At the r2SCAN meta-GGA level, Ca3Al2Sn4 in C2/m shows a shear modulus G of 21.5 GPa, a Young's modulus of 55.5 GPa, a negative ratio of transverse to axial strain of 0.29, a ρ of 4.43 g/cm³, an incompressibility K of 42.9 GPa and a universal anisotropic index of 1.2.
At the r2SCAN meta-GGA level, the (101) surface of rutile VO2 in P42/mnm (ending in O over V) shows a WF of 5.18 eV. Measurements on VO2 (P21/c) find a work function of 4.81 eV.
At the r2SCAN meta-GGA level, monoclinic Al3BN2As2 in Cm, No. 8 shows an atomic volume of 14.0 Å3/atom.
According to r2SCAN meta-GGA, monoclinic Pd3S2 in C2/c, No. 15 has a real part of the dielectric constant at a wavelength of 633 nm of -4.0 and an imaginary part of the dielectric constant at a wavelength of 633 nm of 15.
According to HSE06 hybrid DFT, BaLa2Se4 in I-42d has a calculated electronic band gap of 2.57 eV.
At the r2SCAN+rVV10 level, the (151) surface of FePt5 in Cmmm shows a γ_surf of 2.44 J m⁻².
According to r2SCAN meta-GGA, monoclinic Ca5(BO3)3F in Cm, No. 8 has a largest component of the Pockels tensor of 1.79 pm/V, a largest EO figure of merit n³r of 8.63 pm/V and a maximum electro-optic figure of merit n³r/ε (ε along the field) of 0.97 pm/V.
According to HSE12, tetragonal GaAl2As3 in I-4m2, No. 119 ((110) biaxial strain, ε_∥ = +2.4%, ε_⊥ = 0) has a calculated min. direct gap of 2.115 eV.
According to r2SCAN meta-GGA, Ta3Al5 in Cmmm has a mean Bader charge on tantalum atoms of -0.58 e and a mean Bader charge on aluminum atoms of 0.35 e.
At the r2SCAN meta-GGA level, rhombohedral VAl2Mo2C5 in R3m, No. 160 shows an electronic density of states near the Fermi level (within about 0.2 eV) of 0.396 states/eV per atom.
According to DFT-LDA, rhombohedral FeRh3Bi12 in R-3, No. 148 has a ΔE_f of -0.07 eV per atom.
According to r2SCAN meta-GGA, hexagonal Sr5Ga2Al3Sn in P-6m2, No. 187 has a d_NN(Ga–Al) of 2.68 angstrom, a d_NN(Sr–Ga) of 3.30 angstrom and a d_NN(Sr–Sn) of 3.33 angstrom.
According to r2SCAN meta-GGA, monoclinic CaRhO3 in P21/m, No. 11 (remark: metallic, and in good metals electrons carry most of the heat) has a B/G ratio of 2.08, a v_l of 6.76 km s⁻¹, a speed of sound (transverse waves) of 3.65 km s⁻¹, a Debye-averaged speed of sound of 4.08 km s⁻¹, a Debye temperature θ_D of 544 K and a κ_min of 1.6 W/m·K. As measured, CaRhO3 (Cmcm) has a Debye temperature of 524 K (calorimetric, heat capacity).
At the r2SCAN meta-GGA level, AlTaO4 in Pnc2 shows a highest polar LO phonon frequency of 888 cm-1.
According to r2SCAN meta-GGA, Al2InP3 in P6322 (-3.6% biaxial strain in the (10-10) plane) (remark: doubtful) has a lowest q = 0 optical phonon frequency ν_opt (minus sign if imaginary) of -52.31 cm-1.
According to PET-OMat-S (machine-learned potential), PbSn4S5 in I4 (remark: without LO-TO splitting) has an ω_max(Γ) of 196 cm-1.
According to r2SCAN+rVV10, monoclinic Cu2ZrSe3 in P21/m, No. 11 has an elastic stiffness C11 of 35.0 GPa, an elastic stiffness C12 of 18.7 GPa, an elastic stiffness C13 of 21.2 GPa, an elastic stiffness C22 of 124 GPa, an elastic stiffness C23 of 25.5 GPa and an elastic stiffness C33 of 71.0 GPa.
According to HISS, monoclinic NaMnO2 (sodium manganese dioxide) in P2/c, No. 13 has a maximum local spin moment of 3.478 μ_B. In the lab, NaMnO2 (C2/m) shows an ordered moment of 2.92 μB (for Mn).
At the r2SCAN meta-GGA level, hexagonal Sc6RhAl2 in P-62m, No. 189 shows a Sc-3d N(E_F) per eV per Sc atom of 0.81, a Rh-4d N(E_F) per eV per Rh atom of 0.22 and an Al-3p N(E_F) per eV per Al atom of 0.39.
At the HSE06 on a learned potential's paths level, Ba vacancy diffusion in cubic Ba2ZrTiO6 in Fm-3m, No. 225 (ion charge: 2, path: the easiest) shows a migration barrier of 4.54 eV.
According to r2SCAN+rVV10, tetragonal Li2CdSiTe4 in I-42m, No. 121 has an atomic volume of 30.0 Å3/atom.
According to DFT (PBEsol), NaCl-type strontium oxide (ε_biax = +1% in the (110) plane) has a directionally averaged hole effective mass (harmonic mean) of 0.824 m₀, a ΔE vs. the undeformed cell of 1.968 meV/atom and an average in-plane normal stress (+ tensile, − compressive) of 1.859 GPa.
According to r2SCAN meta-GGA, orthorhombic SrTi2SnO6 in Amm2, No. 38 has an atomic volume of 13.4 Å3/atom.
At the r2SCAN+SOC level, tetragonal Hf4FeCo3 in I4/mmm, No. 139 shows a spin contribution to the magnetization of 0.29 T.